Computed values

* Y₄Rh₂Zn (P4/mmm): r2SCAN volume per atom 23.3 Å3/atom
* Ti₂MnCo₃ (R-3m): r2SCAN volume per atom 12.9 Å3/atom
* CdMoN₂ (P6₃mc): PET-OMat-S (machine-learned potential) volume per atom 12.2 Å3/atom
* HgAu₂S₂ (C2/m): r2SCAN+rVV10 volume per atom 23.9 Å3/atom
* Sr₂InSbTe₅ (Cmc2₁): r2SCAN+rVV10 volume per atom 33.9 Å3/atom
* Rb₃ScBi₂ (Ibam): r2SCAN+rVV10 volume per atom 44.7 Å3/atom
* Au₄Ge (P4/nbm): HSE06 volume per atom 18.6 Å3/atom
* Rh₅Ni (P4/mmm), +1% [001] uniaxial strain: MACE-MPA-0 (machine-learned potential) volume per atom 13.8 Å3/atom
* Ba₃In₃Ga (C2/m): r2SCAN volume per atom 36.4 Å3/atom
* MnPtO₄ (P2/m): r2SCAN volume per atom 10.0 Å3/atom
* ordered Al₀.₈₇₅In₀.₁₂₅As (P-3m1): r2SCAN+D3(BJ) volume per atom 18.4 Å3/atom
* calcium carbonate (CaCO₃) (C2/m): r2SCAN+D3(BJ) volume per atom 11.7 Å3/atom [experiment: CaCO3 (R-3c): volume = 12.26 Å³/atom (diffraction)]